DFT results

cubic TiPdCoGa in F$\bar{4}$3m
functional: DFT-PBEsol
remark: doubtful: the cell is unstable against strain in DFT
C11: 170.5 GPa
C12: 189.7 GPa
C44: 81.84 GPa

cubic W$_{2}$MnRu in Fm$\bar{3}$m
functional: PET-OMat-S (machine-learned potential)
remark: doubtful: the cell is unstable against strain in DFT
C11: 194.9 GPa
C12: 274.2 GPa
C44: 74.64 GPa

MoNb9 in P4/mmm
functional: SevenNet-l3i5 (machine-learned potential)
C11: 233.3 GPa
C12: 155.5 GPa
C13: 152.1 GPa
C33: 230.1 GPa
C44: -5.22 GPa

tetragonal Na$_{2}$ZnSnS$_{4}$ in I$\bar{4}$2m
functional: PET-OMAD-S+D3(BJ) (machine-learned potential)
C11: 46.86 GPa
C12: 46.76 GPa
C13: 33.93 GPa
C33: 77.38 GPa
C44: -3.54 GPa

inverse spinel nickel ferrite in Imma
functional: PBE0
remark: in the model cell's axes, which needn't be the real crystal's
C11: 327 GPa
C12: 128 GPa
C13: 153 GPa
C33: 280 GPa
C44: 89.0 GPa
C66: 63.7 GPa

Ti2GaAl in Fm-3m
functional: DFT-HSE06
remark: doubtful: the cell is unstable against strain in DFT
C11: 93.38 GPa
C12: 135.9 GPa
C44: 62.68 GPa

hercynite (iron aluminate)
functional: PBE+U
remark: in the listed cell's axes, as a mean over any domains of the calculated I4_1/amd structure
C11: 250 GPa
C12: 151 GPa
C13: 151 GPa
C33: 250 GPa
C44: 114 GPa
C66: 114 GPa
experimental value: C11 266 GPa (hercynite, spinel, single crystal, 298 K), C12 182.5 GPa (single crystal, MHz ultrasonics), C44 133.5 GPa (single crystal, MHz ultrasonics)

tetragonal Pd$_{3}$CuZn$_{2}$ in P4/mmm
functional: HSE12s
remark: doubtful: the cell is unstable against strain in DFT
C11: 139.6 GPa
C12: 159.2 GPa
C13: 120.7 GPa
C33: 195.2 GPa
C44: 70.31 GPa